Measurements on Er2Si3Rh (P-62c, Z = 4, diffraction) yield a conventional cell volume of 437.9 Å³.
By experiment, one obtains for CsNpS2O8 (P21/c, 48 atoms per cell, 296 K, diffraction) a conventional cell volume of 734 Å³.
Measurements on NdSeClO3 (Pnma, 48 atoms per cell, diffraction) yield a conventional cell volume of 809.9 Å³.
By experiment, one obtains for SnS2 (hexagonal, P-3m1, Z = 1) a conventional cell volume of 67.4 Å³.